Sc2ZrIr3 [Cmmm] by r2SCAN -> imaginary dielectric function ε_2 (interband only) at 0.5 eV 37, imaginary dielectric function ε_2 (interband only) at 0.75 eV 32, imaginary dielectric function ε_2 (interband only) at 1 eV 27, imaginary dielectric function ε_2 (interband only) at 1.25 eV 30, imaginary dielectric function ε_2 (interband only) at 1.5 eV 29, imaginary dielectric function ε_2 (interband only) at 2 eV 15
PdNi₅SbTe₂ [I4mm] by r2SCAN -> σ_abs/V for a small spherical nanoparticle in water at λ = 400–700 nm 25 μm²/μm³, σ_abs/V for a small spherical nanoparticle in water at λ = 700–1350 nm 5.3 μm²/μm³
InPt₆Mo [P4/mmm] by r2SCAN -> 4d-projected electron count per Mo site in the occupied bands 5.0, normalized first moment of the occupied Mo 4d projected density of states about E_F -3.64 eV, 5d-projected electron count per Pt site in the occupied bands 8.9, normalized first moment of the occupied Pt 5d projected density of states about E_F -3.78 eV, 5s-projected electron count per In site in the occupied bands 1.2, normalized first moment of the occupied In 5s projected density of states about E_F -6.86 eV
MoZnSeO₆ [P2₁2₁2] by r2SCAN+rVV10 -> net magnetic moment μ 0.00 Bohr magnetons per atom
InPtTeO₆ [P4₂nm] by r2SCAN -> imaginary dielectric function ε_2 (interband only) at 0.5 eV 23, imaginary dielectric function ε_2 (interband only) at 0.75 eV 3.4, imaginary dielectric function ε_2 (interband only) at 1 eV 7.3, imaginary dielectric function ε_2 (interband only) at 1.25 eV 6.5, imaginary dielectric function ε_2 (interband only) at 1.5 eV 2.7, imaginary dielectric function ε_2 (interband only) at 2 eV 2.6
interface of Al₀.₀₆₂₅Ga₀.₉₃₇₅Sb with Al₀.₄₃₇₅Ga₀.₅₆₂₅Sb, pseudomorphic on GaSb(001) by HSE06 + SOC -> electron barrier from Al₀.₀₆₂₅Ga₀.₉₃₇₅Sb into Al₀.₄₃₇₅Ga₀.₅₆₂₅Sb 0.317 eV, hole barrier from Al₀.₀₆₂₅Ga₀.₉₃₇₅Sb into Al₀.₄₃₇₅Ga₀.₅₆₂₅Sb 0.162 eV, calculated bandgap of Al₀.₀₆₂₅Ga₀.₉₃₇₅Sb 0.640 eV, calculated bandgap of Al₀.₄₃₇₅Ga₀.₅₆₂₅Sb 1.12 eV
Cs(O2)2Cl [I4/mmm] by r2SCAN -> max. atomic moment 0.57 μB, magnetic polarization J 0.00 T, E(lowest non-FM order) − E(FM) -7 meV per magnetic atom
Al₇BN₈ [Cm], magnesium in an interstitial position (Mgᵢ) by HSE06 -> (2+/1+) double donor level above the valence band 2.94 eV, (2+/1+) double donor level below the conduction band 2.12 eV
copper(II) hexafluorozirconate [P1̄] by r2SCAN -> splitting between the top valence band and the next same-spin band 0.83 eV
geversite (platinum diantimonide) by HSEsol -> E_form -0.64 eV per atom; vs measured: formation enthalpy -159.6 kJ/mol (powder, high-temperature direct synthesis calorimetry)
Cu [Fm-3m] by r2SCAN+D3 -> lattice parameter a 3.548 Å; vs measured: a = 3.61 Å (fcc, 298 K)
AgLaOSe (100) surface [P4/nmm], film 10.2 angstroms in thickness by HSE06 -> calculated E_g^dir 1.618 eV